We ran r2SCAN meta-GGA on AlGaFe (Pmmm) and found that its modulus of elasticity in shear is 71.9 GPa, its Young's modulus is 177 GPa, its transverse contraction ratio is 0.23, its volumetric mass density is 5.46 g/cm³, its inverse volume compressibility is 108 GPa and its universal anisotropy index A^U is 1.3. We ran r2SCAN meta-GGA on Ir3CaSi7 (R-3c) and found that its modulus of elasticity in shear is 101 GPa, its Young's modulus is 255 GPa, its transverse contraction ratio is 0.26, its volumetric mass density is 8.10 g/cm³, its inverse volume compressibility is 178 GPa and its universal anisotropy index A^U is 0.04. When TiScS (P4/nmm) is calculated with r2SCAN meta-GGA, the modulus of elasticity in shear is 65.7 GPa, the Young's modulus is 162 GPa, the transverse contraction ratio is 0.23, the volumetric mass density is 3.80 g/cm³, the inverse volume compressibility is 101 GPa and the universal anisotropy index A^U is 0.71. We ran r2SCAN meta-GGA on SrPdAl11 (C2/m) and found that its modulus of elasticity in shear is 39.4 GPa, its Young's modulus is 102 GPa, its transverse contraction ratio is 0.29, its volumetric mass density is 3.55 g/cm³, its inverse volume compressibility is 79.7 GPa and its universal anisotropy index A^U is 0.49. We ran r2SCAN meta-GGA on ZrPO4F (C2/c) and found that its modulus of elasticity in shear is 40.1 GPa, its Young's modulus is 97.5 GPa, its transverse contraction ratio is 0.22, its volumetric mass density is 3.51 g/cm³, its inverse volume compressibility is 33.8 GPa and its universal anisotropy index A^U is 6.2. When In5Pt2Ba (Immm) is calculated with r2SCAN meta-GGA, the modulus of elasticity in shear is 33.9 GPa, the Young's modulus is 87.3 GPa, the transverse contraction ratio is 0.29, the volumetric mass density is 9.34 g/cm³, the inverse volume compressibility is 66.4 GPa and the universal anisotropy index A^U is 0.21. We ran r2SCAN meta-GGA on Rh9CrMg2 (P4/mmm) and found that its modulus of elasticity in shear is 94.9 GPa, its Young's modulus is 247 GPa, its transverse contraction ratio is 0.30, its volumetric mass density is 10.2 g/cm³, its inverse volume compressibility is 208 GPa and its universal anisotropy index A^U is 0.93. We ran r2SCAN+rVV10 on Ag(C6H6N4)(PF6) (P-1) and found that its modulus of elasticity in shear is 10.6 GPa, its Young's modulus is 28.1 GPa, its transverse contraction ratio is 0.32, its volumetric mass density is 2.54 g/cm³, its inverse volume compressibility is 18.8 GPa and its universal anisotropy index A^U is 8.1. We ran r2SCAN+U on CoCaSi2O6 (C2/c) and found that its modulus of elasticity in shear is 64.0 GPa, its Young's modulus is 163 GPa, its transverse contraction ratio is 0.27, its volumetric mass density is 3.75 g/cm³, its inverse volume compressibility is 114 GPa and its universal anisotropy index A^U is 0.47. When SnNi4Sb12 (Im-3) is calculated with r2SCAN meta-GGA, the modulus of elasticity in shear is 32.5 GPa, the Young's modulus is 85.8 GPa, the transverse contraction ratio is 0.32, the volumetric mass density is 7.62 g/cm³, the inverse volume compressibility is 80.0 GPa and the universal anisotropy index A^U is 0.45. We ran r2SCAN meta-GGA on Ni8YCa3 (R3m) and found that its modulus of elasticity in shear is 42 GPa and its Young's modulus is 113 GPa. When CsSbSe2 (P21/c) is calculated with r2SCAN+rVV10, the modulus of elasticity in shear is 8.9 GPa, the Young's modulus is 23.2 GPa, the transverse contraction ratio is 0.30, the volumetric mass density is 4.87 g/cm³, the inverse volume compressibility is 17.6 GPa and the universal anisotropy index A^U is 1.7. Measurements on it find a density of 4.92 g/cm³ (direct density measurement). When La4PTe3 (Cmmm) is calculated with r2SCAN+rVV10, the modulus of elasticity in shear is 32.9 GPa, the Young's modulus is 84.0 GPa, the transverse contraction ratio is 0.28, the volumetric mass density is 6.24 g/cm³, the inverse volume compressibility is 62.8 GPa and the universal anisotropy index A^U is 2.1. We ran r2SCAN+U on Fe2BP3O12 (P63/m) and found that its modulus of elasticity in shear is 47.3 GPa, its Young's modulus is 117 GPa, its transverse contraction ratio is 0.24, its volumetric mass density is 3.25 g/cm³, its inverse volume compressibility is 72.8 GPa and its universal anisotropy index A^U is 0.99. As measured, it has a density of 3.263 g/cm³ (hexagonal, single crystal, calculated from X-ray cell). We ran r2SCAN meta-GGA on Zn2Cu4TiMg (P4/mmm) and found that its modulus of elasticity in shear is 46.1 GPa, its Young's modulus is 122 GPa, its transverse contraction ratio is 0.33, its volumetric mass density is 7.10 g/cm³, its inverse volume compressibility is 118 GPa and its universal anisotropy index A^U is 4.4. When Ti3N4 (Pm-3m) is calculated with r2SCAN meta-GGA, the modulus of elasticity in shear is 158 GPa and the Young's modulus is 396 GPa. We ran r2SCAN+rVV10 on BiAg2BaP (P4/nmm) and found that its modulus of elasticity in shear is 26.0 GPa, its Young's modulus is 68.6 GPa, its transverse contraction ratio is 0.32, its volumetric mass density is 7.94 g/cm³, its inverse volume compressibility is 63.0 GPa and its universal anisotropy index A^U is 0.19. We ran r2SCAN meta-GGA on Y2O6Se (I41/acd) and found that its modulus of elasticity in shear is 58.7 GPa, its Young's modulus is 152 GPa, its transverse contraction ratio is 0.30, its volumetric mass density is 5.16 g/cm³, its inverse volume compressibility is 126 GPa and its universal anisotropy index A^U is 0.18. We ran r2SCAN meta-GGA on α-SrSiO3 (C2/c) and found that its modulus of elasticity in shear is 44.5 GPa, its Young's modulus is 113 GPa, its transverse contraction ratio is 0.27, its volumetric mass density is 3.65 g/cm³, its inverse volume compressibility is 78.2 GPa and its universal anisotropy index A^U is 0.39. As measured, it has a density of 3.65 g/cm³ (monoclinic). As measured, SrSiO3 (Pm-3m) has a bulk modulus of 211 GPa (diamond-anvil cell P-V data). We ran r2SCAN+rVV10 on Ba3Ca3As2P4 (P-62m) and found that its modulus of elasticity in shear is 25.9 GPa, its Young's modulus is 65.6 GPa, its transverse contraction ratio is 0.27, its volumetric mass density is 3.82 g/cm³, its inverse volume compressibility is 46.9 GPa and its universal anisotropy index A^U is 0.10. When Fe4VTi3 (P4/mmm) is calculated with r2SCAN meta-GGA, the modulus of elasticity in shear is 74.2 GPa, the Young's modulus is 181 GPa, the transverse contraction ratio is 0.22, the volumetric mass density is 6.52 g/cm³, the inverse volume compressibility is 109 GPa and the universal anisotropy index A^U is 0.06. We ran r2SCAN meta-GGA on In5V2Ti4 (P2/m) and found that its modulus of elasticity in shear is 55.5 GPa, its Young's modulus is 139 GPa, its transverse contraction ratio is 0.25, its volumetric mass density is 6.95 g/cm³, its inverse volume compressibility is 94.3 GPa and its universal anisotropy index A^U is 0.49. We ran r2SCAN+rVV10 on Ti2Te3 (R-3) and found that its modulus of elasticity in shear is 40.6 GPa, its Young's modulus is 96.7 GPa, its transverse contraction ratio is 0.19, its volumetric mass density is 6.32 g/cm³, its inverse volume compressibility is 52.2 GPa and its universal anisotropy index A^U is 0.43. When stannous selenide (R-3m) is calculated with r2SCAN+rVV10, the modulus of elasticity in shear is 17 GPa and the Young's modulus is 42 GPa. In the lab, SnSe (Pnma) shows a Young's modulus of 26.4 GPa (ultrasonic pulse echo). In the lab, SnSe (α, Pnma) shows a shear modulus of 16 GPa.